Computed values

| formula | symmetry | case | method | result | experimental value |
|---|---|---|---|---|---|
| VGa12Al6 | #148 | - | DFT-r2SCAN | hull distance 108 meV/atom; atomization energy per atom 3.14 eV per atom; density of states at the Fermi level 0.36 per eV per atom; γ_bare 16.3 mJ/(mol K²); crystallographic density Dx 5.19 g/cc | - |
| τ-boride Nb2Co21B6 | - | - | DFT-r2SCAN | hull distance 22 meV/atom; atomization energy per atom 5.34 eV per atom; density of states at the Fermi level 0.71 per eV per atom; γ_bare 48.7 mJ/(mol K²); crystallographic density Dx 8.65 g/cc | - |
| NaGeTaO5 | #15 | - | DFT-r2SCAN | constant-volume heat capacity (Cv, 50 K) 28.8 J/(mol K); constant-volume heat capacity (Cv, 100 K) 69.6 J/(mol K); constant-volume heat capacity (Cv, 200 K) 122.4 J/(mol K); constant-volume heat capacity (Cv, 298 K) 150.4 J/(mol K); constant-volume heat capacity (Cv, 600 K) 183.2 J/(mol K); constant-volume heat capacity (Cv, 1000 K) 192.8 J/(mol K) | - |
| Ba4MnSb3O12 | #229 | - | r²SCAN+U | hull distance 25 meV/atom; density of states at the Fermi level 0.07 per eV per atom; γ_bare 3.4 mJ/(mol K²); crystallographic density Dx 6.73 g/cc; formation energy with SOC -2.418 eV per atom | - |
| LaNiAsO6 | #182 | - | r²SCAN, quasi-harmonic to first order, at constant pressure, with the electrons' part, if any | r2SCAN-calculated heat capacity Cp at 300 K 161.1 J/(mol K) | - |
| LuNi2B2C (lutetium nickel borocarbide) | #139 | spin-orbit: if heavy | Eliashberg theory (on r²SCAN's linear response, with PBEsol's spin-orbit correction) | isotropic Eliashberg Tc 19.9 K; r2SCAN superconducting critical temperature from the anisotropic Eliashberg equations with any spin–orbit coupling (SOC) correction applied 22.5 K; electron-phonon coupling parameter λel-ph 1.18; r2SCAN logarithmically averaged phonon energy ħω_log, with the spin-orbit coupling correction if any 22.7 meV; linear specific heat coefficient γel (r2SCAN, incl. any SOC correction) 17.99 mJ/(mol K²); clean-limit London penetration depth (r2SCAN, with any spin-orbit correction) 62 nm | superconducting temperature = 16.75 K, electron–phonon coupling constant = 1.14 (single crystal, by McMillan's formula, from Tc and the Debye temperature), Sommerfeld coefficient = 19.5 mJ/(mol K²) (single crystal) |
| Sc4MgCuGa2 | #166 | - | DFT-r2SCAN | hull distance 23 meV/atom; atomization energy per atom 3.87 eV per atom; density of states at the Fermi level 0.68 per eV per atom; γ_bare 12.80 mJ/(mol K²); crystallographic density Dx 4.45 g/cc | - |
| Hf3Cu4Si2 | P-62m | - | DFT-r2SCAN | phonon entropy Sph(50 K) 23.4 J/(mol K); phonon entropy Sph(100 K) 87.3 J/(mol K); phonon entropy Sph(200 K) 198.9 J/(mol K); phonon entropy Sph(298 K) 278.1 J/(mol K); phonon entropy Sph(600 K) 427.5 J/(mol K); phonon entropy Sph(1000 K) 540.9 J/(mol K) | - |